According to r2SCAN+U, TmCr(BO3)2 (space group R-3) has a volume of 9.9 Å³/atom.
According to r2SCAN+U, Cl6ReV (space group No. 146) has a volume of 24.5 Å³/atom.
At the r2SCAN+rVV10 level, As2CsLiMn2 (space group No. 129) shows a volume of 23.0 Å³/atom.
According to PET-OMAD-S (machine-learned potential), ordered Hf0.5Ti0.5B2 (space group No. 47) has a volume of 9.1 Å³/atom.
Experiment gives SnS2O6F2 (P21/c) a volume of 14.92 Å³/atom (diffraction). According to r2SCAN+rVV10, SnS2O6F2 (space group P21/c) has a volume of 14.1 Å³/atom.
At the MACE-MPA-0 (machine-learned potential) level, AlRu2Ta (space group No. 123) shows a volume of 14.8 Å³/atom.
At the PBEsol level, Cs3O4P (space group No. 44) shows a volume of 21.8 Å³/atom.
As measured, unstrained Li3Au (Fm-3m) has a volume of 15.64 Å³/atom (diffraction). At the PET-OMAD-S (machine-learned potential) level, Li3Au (space group Fm-3m) (-3% uniaxial strain along [001]) shows a volume of 15.0 Å³/atom.